With r²SCAN+D3, we obtain for rock-salt HfC (space group Fm-3m) an elastic constant C33 of 535 GPa, an elastic constant C44 of 190 GPa and an elastic constant C66 of 190 GPa. In the lab, it shows a C44 of 180 GPa (B1 NaCl, 298 K). Calculations on Ga₅IrLa (space group P4/mmm) with DFT-HSE06 yield an elastic constant C33 of 174.6 GPa, an elastic constant C44 of 55.56 GPa, a Poisson's ratio (Hill average) of 0.238, a longitudinal speed of sound in a polycrystal of 4.539 km/s, a transverse speed of sound in a polycrystal of 2.661 km/s and an elastic Debye temperature of 326.3 K. Calculations on AcLi₃Sb₂ (space group P3̄m1) with DFT-PBEsol yield an elastic constant C33 of 88.35 GPa, an elastic constant C44 of 30.92 GPa, a Poisson's ratio (Hill average) of 0.212, a longitudinal speed of sound in a polycrystal of 3.789 km/s, a transverse speed of sound in a polycrystal of 2.291 km/s and an elastic Debye temperature of 262.5 K. Calculations on B2 AlRu with revTPSS yield an elastic constant C33 of 343 GPa, an elastic constant C44 of 138 GPa and an elastic constant C66 of 138 GPa. With rev-vdW-DF2, we obtain for zircon-type TmPO₄ an elastic constant C33 of 380 GPa, an elastic constant C44 of 82.5 GPa and an elastic constant C66 of 21.2 GPa. As measured, it has a C44 of 67 GPa (zircon, earlier measurement) and a C66 of 16 GPa (zircon, earlier measurement). With DFT-HSE06, we obtain for CoRhTa₂ (space group P4/mmm) an elastic constant C33 of 405.8 GPa, an elastic constant C44 of 95.01 GPa, a Poisson's ratio (Hill average) of 0.374, a longitudinal speed of sound in a polycrystal of 4.808 km/s, a transverse speed of sound in a polycrystal of 2.157 km/s and an elastic Debye temperature of 296.2 K. With DFT-HSE06, we obtain for B6O (space group R-3m) an elastic constant C33 of 488 GPa, an elastic constant C44 of 190 GPa and an elastic constant C66 of 247 GPa. With optB88-vdW, we obtain for V (space group Im-3m) an elastic constant C33 of 266 GPa. With rVV10, we obtain for Zr₃Te₂ (space group I4/mmm) an elastic constant C33 of 49.53 GPa, an elastic constant C44 of 20.16 GPa and a Poisson's ratio (Hill average) of 0.232. Calculations on TaKO₂ (space group R3m) with DFT (LDA) yield an elastic constant C33 of 345.2 GPa, an elastic constant C44 of 69.16 GPa, a Poisson's ratio (Hill average) of 0.249, a longitudinal speed of sound in a polycrystal of 5.968 km/s, a transverse speed of sound in a polycrystal of 3.452 km/s and an elastic Debye temperature of 497.8 K. With DFT-PBEsol, we obtain for Mg₂CaP₂O₈ (space group P3̄) an elastic constant C33 of 125.7 GPa, an elastic constant C44 of 26.52 GPa, a Poisson's ratio (Hill average) of 0.343, a longitudinal speed of sound in a polycrystal of 6.933 km/s, a transverse speed of sound in a polycrystal of 3.389 km/s and an elastic Debye temperature of 477.0 K. Calculations on Al₃PdCo₂ (space group P4/mmm) with DFT-HSE06 yield an elastic constant C33 of 273.2 GPa, an elastic constant C44 of 119.8 GPa, a Poisson's ratio (Hill average) of 0.249, a longitudinal speed of sound in a polycrystal of 6.989 km/s, a transverse speed of sound in a polycrystal of 4.042 km/s and an elastic Debye temperature of 580.8 K. With r²SCANh, we obtain for chalcopyrite SnZnP₂ an elastic constant C33 of 118 GPa, an elastic constant C44 of 58.2 GPa and an elastic constant C66 of 57.6 GPa. Calculations on CuV₇ (space group I4/mmm) with DFT-r2SCAN yield an elastic constant C33 of 261.9 GPa, an elastic constant C44 of 34.21 GPa, a Poisson's ratio (Hill average) of 0.388, a longitudinal speed of sound in a polycrystal of 6.151 km/s, a transverse speed of sound in a polycrystal of 2.633 km/s and an elastic Debye temperature of 376.3 K. With DFT-PBEsol, we obtain for Sn₂MoSc₃N₂ (space group P3m1) an elastic constant C33 of 250.4 GPa, an elastic constant C44 of 83.26 GPa, a Poisson's ratio (Hill average) of 0.245, a longitudinal speed of sound in a polycrystal of 6.070 km/s, a transverse speed of sound in a polycrystal of 3.529 km/s and an elastic Debye temperature of 464.5 K. Calculations on Be₂C (space group Fm3̄m) with revTPSS yield an elastic constant C33 of 566 GPa, an elastic constant C44 of 206 GPa and an elastic constant C66 of 206 GPa.